At the r2SCAN level, GaTi2N (space group No. 194) (partner: Ti(0001), face: (0 0 1)) shows a r2SCAN work of adhesion to Ti(0001) of 4.36 J/m2 and a wetting ratio with the titanium (0001) surface calculated using the r²SCAN meta-GGA of 0.99.

According to r2SCAN, chalcopyrite silver aluminum disulfide (space group No. 122) has a formation energy per atom of -0.92 eV/atom.

At the HSE06 level, SeO2 (selenious anhydride) (space group No. 92) shows a theoretical energy band gap of 3.72 eV.

At the r²SCAN+rVV10 level, Ti2Te3 (space group P21/m) shows a mean Bader charge on titanium atoms of 1.40 e and a mean Bader charge on tellurium atoms of -0.93 e.

At the r2SCAN level, TbLi3P2 (space group No. 164) shows a clamped-ion permittivity ε∞ computed with the r2SCAN functional of 10.27.

At the PBEsol level, MoMnTa8 (space group No. 2) (5 GPa) (remark: without LO-TO splitting) shows a highest-frequency Γ mode without LO–TO splitting of 241 1/cm.

At the r2SCAN level, CaYAlO4 (calcium yttrium aluminate) (space group No. 107) shows a minimum aluminum–oxygen bond distance d_min of 1.82 angstrom, a minimum calcium–oxygen bond distance d_min of 2.23 angstrom and a minimum yttrium–oxygen bond distance d_min of 2.23 angstrom.

At the r²SCAN+U level, VMgRb2F6 (space group No. 225) shows a site-averaged V spin moment (incl. induced contributions) of 3 Bohr magnetons.

At the HSE06 level, TaCs2Cl6 (space group No. 225) shows a high-frequency dielectric constant ε∞ of 3.01, a refractive index n of 1.73, an optical anisotropy Δn of 0.000, a reflectance in the transparent region below the gap of 0.072 and a high-frequency polarizability α∞ of 25.5 Å³ per formula unit.

According to r2SCAN, Co2CaGeAs (space group No. 107) has a Drude plasma frequency of 3.08 eV, a square root of the mean-square Fermi velocity of 3.49 ×10⁵ m/s, a product of resistivity and mean free path of 19.2 ×10⁻¹⁶ Ω m², a lowest Drude plasma frequency of 2.95 eV, a plasma frequency along the direction where it is highest of 3.32 eV and a ρλ product along the best axis of 18.2 ×10⁻¹⁶ Ω m².

At the r2SCAN level, GaCu3Sr2 (space group No. 69) shows a R at λ = 450 nm of 55 %, a R at λ = 550 nm of 63 %, a R at λ = 633 nm of 65 % and a R at λ = 650 nm of 66 %.

According to PBEsol, Cd4SbAsCl2 (space group I-4) has a lowest optical phonon frequency at Γ (imaginary shown as negative) of 26.56 1/cm.

At the WC level, GaCoRuZr (space group No. 216) shows an average DOS within approximately ±0.4 eV of the Fermi level of 0.300 states/eV per atom.

According to r²SCAN+rVV10, the Cu(111)–SiO2(0001) (quartz type) interface (remark: this method failed a lab check: a work of adhesion's change between two substrates) has a work of separation W_sep of 0.32 J/m2, an adhesion energy Wad (capped at twice the metal's surface energy) of 0.32 J/m2 and a wetting angle of 146 degrees. As measured, Cu on SiO2 has a work of adhesion of 1.44 J/m² (1273 K, solid metal, contact angle).

According to BLYP, NbMo5 (space group P4/mmm) has a V/N of 16.8 Å³/atom.

According to PBEsol, BiOF (space group R-3m) (at 6 GPa) has a theoretical energy band gap of 2.77 eV. Measurements on BiOF (P4/nmm) at ambient pressure find a band gap of 3.93 eV (powder, diffuse reflectance).

At the r²SCAN+U and PBEsol+U level, CeSF (space group P4/nmm) shows a static dielectric constant of 19.5.

At the r2SCAN level, Ta3GeC (space group No. 63) shows a ρ_calc of 14.35 g/cm3, a cohesive energy per atom of 7.64 eV/atom and a density of states at the Fermi level of 0.365 per eV per atom.

At the r²SCAN+rVV10 with HSE06 band edges level, the tetragonal MnF2(100)/monoclinic SrBiO3(010) heterojunction shows a valence band lineup (film measured from the substrate) of -1.11 eV and a conduction band lineup (film measured from the substrate) of 2.61 eV.

According to r2SCAN, Lu2Ba3O5Te (space group No. 123) has an EFG tensor eigenvalue Vzz for Lu of 32.2 ×10²¹ V/m², a quadrupole asymmetry parameter for lutetium of 0.00, a magnitude of the Lu quadrupole coupling constant of 2719 MHz, a highest NQR transition frequency for Lu of 583 MHz, an EFG tensor eigenvalue Vzz for Te of 14.2 ×10²¹ V/m² and a quadrupole asymmetry parameter for tellurium of 0.00.

At the r2SCAN level, P(O) (site 1 of 2) in minium (lead tetroxide) (1/16 substitution) shows a theoretical largest gap near EF of 0.619 eV and a theoretical gap between the highest occupied and lowest unoccupied levels of 0.619 eV. When undoped Pb3O4 (P42/mbc) is measured, the band gap is 2.1 eV (powder, optical).

At the r²SCAN+rVV10 level, Cd2KRbP2 (space group No. 164) shows a valence-band separation Ev1 − Ev2 of 0.00 eV.

According to PBEsol+DMFT, O1-nickel(IV) oxide (space group No. 164) has a largest paramagnetic-state d-shell local moment at long times of 0.025 Bohr magnetons and a max. instantaneous d moment of 1.196 Bohr magnetons.

According to r2SCAN, AlGa5N3P3 (space group No. 8) has a lattice parameter a of 11.53 angstrom, a unit-cell parameter b of 3.537 angstrom and a c lattice constant of 9.857 angstrom.